Ta2MoN3 (space group P-6m2) / PET-OMAD-S (machine-learned potential) / B_0 326 GPa
SnO (space group Pmn21) / rVV10 / B_0 20 GPa; vs expt.: SnO (P4/nmm): bulk modulus = 35 GPa
sodium yttrium sulfide (NaYS2) (space group R-3m, rhombohedral) / PBEsol / B_0 49 GPa
hcp Li (space group P63/mmc) / PBEsol / B_0 14 GPa; vs expt.: Li (Im-3m): bulk modulus = 11.1 GPa (293 K)
LaS4SiTl (space group P2_1/m, monoclinic) / r2SCAN+rVV10 / B_0 31 GPa
Ga2Li2PdZn (space group P-3m1, trigonal) / r²SCAN / B_0 77 GPa
cristobalite-like boron phosphate, at 8 GPa / PBEsol / B_0 88 GPa; vs expt.: BPO4 (I-4): bulk modulus = 56 GPa (powder, high-pressure X-ray diffraction)
AgAuSn (space group R3m, rhombohedral) / PBEsol / B_0 89 GPa
CuO3V (space group Im-3, cubic) / r²SCAN / B_0 242 GPa
CsCl-type CaTl (space group Pm-3m, cubic) / PET-OMAD-S (machine-learned potential) / B_0 35 GPa
rock-salt barium sulfide (space group Fm-3m, cubic), ε_biax = -1% in the (001) plane / PBEsol / B_0 50 GPa; vs expt.: unstrained BaS (Fm-3m): bulk modulus = 55.6 GPa
Mg3Pd4Pt2Cu3 (space group Pmmm), no spin / r²SCAN / B_0 147 GPa
AlNbNiRu (space group P4mm, tetragonal) / PBEsol / B_0 204 GPa
PtB (space group P63/mmc) / PBE / B_0 260 GPa
Fe4NbSb4V3 (space group P-43m, cubic) / PET-OMAD-S (machine-learned potential) / B_0 160 GPa
Cr3O8 (space group C2/m, monoclinic) / r2SCAN+rVV10 / B_0 37 GPa
LiOH·H2O (space group C2/m, monoclinic) / r²SCAN / B_0 37 GPa
Cu2NiPt (space group I4/mmm, tetragonal) / r²SCAN / B_0 204 GPa
BiScZr (space group I4/mmm, tetragonal) / r²SCAN / B_0 80 GPa
2H-zinc sulfide / PBEsol / B_0 79 GPa; vs expt.: bulk modulus = 76 GPa (single crystal)
AlN2Sc (space group P3m1, trigonal) / PBEsol / B_0 163 GPa
NbMo (space group Pm-3m) / PBEsol / B_0 233 GPa
rock-salt yttrium monosulfide (space group Fm-3m, cubic) / r²SCAN / B_0 100 GPa; vs expt.: bulk modulus = 96.95 GPa (single crystal, from ultrasonic single-crystal elastic constants)
sodium bismuth sulfide (NaBiS2) (space group R-3m, rhombohedral) / PBEsol / B_0 44 GPa